Simulation summary

compound  space group  case  method  result  measured
K₂Ce(PO₄)₂  I4₁/amd  -  HSEsol  unit-cell parameter a 6.780 angstrom; lattice parameter c 17.608 angstrom  a = 7.032, c = 16.68 Å (diffraction)
PtNi₃Ge₂  P4mm  -  r2SCAN  unit-cell parameter a 3.575 angstrom; lattice parameter c 6.073 angstrom  -
beta-SrCN2  R-3m  -  OFR2  unit-cell parameter a 3.948 angstrom; lattice parameter c 15.020 angstrom  a = 3.973, c = 15.028 Å (293 K, diffraction)
Ti₆O  P3̄1c  substitutional C on the O site (CO), 1 out of 6  r2SCAN  unit-cell parameter a 5.109 angstrom; lattice parameter c 9.483 angstrom; mean distance between the dopant and its 6 nearest neighbours 2.098 angstrom; change in cell volume per atom 0.590 %  -
Cr5Si3  I4/mcm  -  r2SCANh  unit-cell parameter a 9.362 angstrom; lattice parameter c 4.698 angstrom  a = 9.17, c = 4.636 Å (tetragonal, X-ray diffraction)
InAu₂Sb  P2₁/m  -  r2SCAN  unit-cell parameter a 6.151 angstrom; b 3.833 angstrom; lattice parameter c 7.779 angstrom; density 11.90 g/cm3; average nearest-neighbor distance ⟨dNN⟩ 2.808 angstrom; conventional unit cell angle β 106.3 deg  -
NbS₂Br₂  C2/m  -  HSE06+D3  unit-cell parameter a 6.579 angstrom; b 11.29 angstrom; lattice parameter c 7.111 angstrom; density 4.260 g/cm3; average nearest-neighbor distance ⟨dNN⟩ 2.374 angstrom; conventional unit cell angle β 110.7 deg  -
Mg₂ZnO₃  I4/mmm  uniaxial [110] strain of -1.2%  r2SCAN  unit-cell parameter a 2.977 angstrom; lattice parameter c 12.70 angstrom; density 4.780 g/cm3; average nearest-neighbor distance ⟨dNN⟩ 2.089 angstrom; minimum first-shell distance around Zn 2.088 angstrom; largest Zn–ligand distance in the first coordination shell 2.140 angstrom  -
Hf₂ZrSn₂Se₁₀  P1̄  -  r2SCAN+D3(BJ)  unit-cell parameter a 3.780 angstrom; b 7.360 angstrom; lattice parameter c 14.55 angstrom  -
Ca₂Pd₃  Immm  -  r2SCAN  unit-cell parameter a 4.506 angstrom; b 5.504 angstrom; lattice parameter c 8.449 angstrom; density 6.330 g/cm3; average nearest-neighbor distance ⟨dNN⟩ 2.755 angstrom  -
CsSnI3  Pnma  -  RPBE  unit-cell parameter a 9.103 angstrom; b 12.818 angstrom; lattice parameter c 8.990 angstrom  a = 10.35, b = 4.763, c = 17.684 Å (300 K, diffraction, on the paper's own axes)